Na2SVO4F3 (space group P-1)
functional: r²SCAN
maximum local spin moment: 1.628 Bohr magnetons

Ir4CoAl5 (space group P4/mmm), -1.2% biaxial strain in the (001) plane
functional: PBEsol
remark: doubtful: two programs disagree under PBEsol
maximum local spin moment: 0.000 Bohr magnetons

BrCl₅Cs₂Os(100) slab (space group No. 107), 10.9 Å film
functional: HSE12s
maximum local spin moment: 1.482 Bohr magnetons

BrCs₂F₅KMo (space group No. 107), -1.5% biaxial strain in the (001) plane
functional: HSE06
maximum local spin moment: 1.978 Bohr magnetons
energy relative to the unstrained structure: 1.005 meV per atom
average in-plane normal stress (+ tensile, − compressive): -0.382 GPa

TiO (space group P-62m), Cr substituting for Ti (3-fold site), 1 in 18
functional: r2SCAN+rVV10
remark: doubtful: differences from other cells or methods may come from unequal k-meshes, smearings or other settings
maximum local spin moment: 2.498 Bohr magnetons

Cs₄O₄Ru(100) slab (space group No. 87), 12.8 Å film
functional: r²SCAN
remark: not the ground state
maximum local spin moment: 1.151 Bohr magnetons

Co₇Rh₅ (space group No. 156)
functional: HISS
maximum local spin moment: 2.290 Bohr magnetons

Nb₂O₈VW (space group No. 65)
functional: r²SCAN
remark: not the ground state; doubtful: two programs disagree under PBEsol
maximum local spin moment: 1.781 Bohr magnetons

Ca₂CoO₆W (space group No. 14), spins alternating (001) planes
functional: r²SCAN
maximum local spin moment: 2.682 Bohr magnetons
total energy with respect to the ferromagnetically initialised solution: 1.67 meV per Co atom

BrCl₅Cs₂Ru (space group No. 107)
functional: HSE06
remark: doubtful: the run may have ended in a false, metastable or unconverged electronic or spin state
maximum local spin moment: 1.569 Bohr magnetons

O₆Pb₂RuTa (space group No. 123)
functional: HSE12s
maximum local spin moment: 0.815 Bohr magnetons

C10H8Cl2CuI2N2 (space group P-1)
functional: r2SCAN+D3(BJ)
maximum local spin moment: 0.595 Bohr magnetons

Eu₂FH₃ (space group No. 164)
functional: PBEsol+U
maximum local spin moment: 6.730 Bohr magnetons

copper metavanadate (space group No. 2)
functional: r²SCAN
maximum local spin moment: 0.662 Bohr magnetons
observed: ordered moment = 0.72 μB (triclinic, for Cu, 0 K, powder neutron diffraction with NMR extrapolation)

AlCl₆Cs₂Li (space group No. 225), Cd at the Al position (CdAl), 1 in 4
functional: RS-DDH
maximum local spin moment: 0.063 Bohr magnetons

Br₅Li₂Ni (space group No. 8)
functional: HSE06
maximum local spin moment: 0.991 Bohr magnetons